DFT results

[DFT (r2SCAN)] HgMoO4 [C2/c]: energy above hull (E_hull) = 0.0 meV atom⁻¹, crystal binding energy relative to isolated atoms = 4.49 eV per atom, calculated density = 7.24 g/cc, heat of formation with spin-orbit effects included = -1.574 eV per atom
[DFT (r2SCAN)] RuNiPt4 [Amm2] (remark: doubtful): average volume per atom = 14.6 Å^3/atom
[r2SCAN+U] CrV2(PO4)3 [#15]: energy above hull (E_hull) = 60 meV atom⁻¹, calculated density = 3.44 g/cc
[DFT (r2SCAN)] GaNb3N6 [#164]: heat of formation = -0.85 eV per atom
[DFT (r2SCAN)] MgTeO3 [#62]: electron occupation of the 5s subshell per tellurium atom = 1.3, centre of gravity of the occupied Te 5s states with respect to the top of the valence band = -7.95 eV, electron occupation of the 5p subshell per tellurium atom = 1.9, centre of gravity of the occupied Te 5p states with respect to the top of the valence band = -3.94 eV, electron occupation of the 2p subshell per oxygen atom = 5.1, centre of gravity of the occupied O 2p states with respect to the top of the valence band = -2.35 eV
[DFT (r2SCAN)] BaIn2Sn9 [R-3m]: magnitude of CQ(In) = 117 MHz, highest nuclear quadrupole resonance frequency of indium = 19.5 MHz
[LAK] N [Immm], at 3 GPa: theoretical direct gap Eg,dir = 7.659 eV [experiment: N2 (Pa-3): optical gap 8.5 eV (film, 6 K, VUV absorption)]
[r2SCAN shifted to the HSE06 gap] SrBi2O3(TeO3) [R3]: refractive index at 589 nm (E ⊥ c) = 2.31, index of refraction along c at a wavelength of 589 nm = 2.16
[DFT (r2SCAN)] Mg2Mn3Al [#194]: average volume per atom = 17.2 Å^3/atom
[hybrid DFT (HSE06)] CaTlSbCl6 [P312], (11-20) surface, 14.0 Å film: theoretical bandgap = 4.02 eV
[r2SCAN+rVV10] MgHgSe2 [I-42d]: bulk modulus = 52 GPa
[DFT (r2SCAN)] BaGaO3 [#63]: heat of formation = -2.16 eV per atom
[optB86b-vdW] Hf4SSe7 [P3m1] (remark: doubtful: it includes the strain energy of another functional's geometry): heat of formation = -1.40 eV per atom
[DFT (r2SCAN)] ZrSi2 [#62]: ρ(300 K) = 29.0 μΩ·cm [experiment: ZrSi2 (Cmcm): resistivity 35 μΩ cm (295 K)]
[DFT (r2SCAN)] Ta3SiC [#63]: imaginary dielectric function ε2 (interband only) at 0.5 eV = 50, imaginary dielectric function ε2 (interband only) at 0.75 eV = 43, imaginary dielectric function ε2 (interband only) at 1 eV = 39, imaginary dielectric function ε2 (interband only) at 1.25 eV = 37, imaginary dielectric function ε2 (interband only) at 1.5 eV = 29, imaginary dielectric function ε2 (interband only) at 2 eV = 20
[r2SCAN+rVV10] C32H26O6 [P-1]: avg. Bader charge (C) = 0.17 e, avg. Bader charge (H) = 0.06 e, avg. Bader charge (O) = -1.17 e
[sX-LDA] HfPdAgIn [F-43m]: average volume per atom = 17.5 Å^3/atom
[r2SCAN with HSE06 band edges] corundum-type Mg4Nb2O9, native magnesium interstitial (remark: further charges may be stable): double donor level (2+/+) above Ev = 4.21 eV, double donor level (2+/+) below Ec = 1.06 eV, donor level (+/0) above Ev = 4.39 eV, donor level (+/0) below Ec = 0.88 eV
[DFT (r2SCAN)] Nb3O7F [#8], for T = 300 K: ω at 50% κph accumulation = 90 1/cm, ω at 90% κph accumulation = 327 1/cm
[DFT (r2SCAN)] CaIn2Ge2 [#164]: CIELAB lightness L* = 78, redness (a*) = 1, b* = -6, colour coordinate C* (CIELAB) = 7
[DFT (r2SCAN)] Bi3ZrNbO9 [#4]: nearest-neighbour Nb–O distance = 1.83 angstrom, nearest-neighbour Zr–O distance = 1.98 angstrom, nearest-neighbour Bi–O distance = 2.15 angstrom
[DFT (r2SCAN)] YW2Si2C [#123]: wavelength of the dip in reflectivity = 400 nm, reflectance at the dip = 44 %
[PET-OMat-S (machine-learned potential)] H4FeNBr3 [#173]: heat of formation = -0.62 eV per atom
[r2SCAN+U] Ba2NdCu2NbO8 [#123]: avg. Bader charge (Ba) = 1.59 e, avg. Bader charge (Nd) = 2.20 e, avg. Bader charge (Cu) = 1.10 e, avg. Bader charge (Nb) = 2.86 e, avg. Bader charge (O) = -1.30 e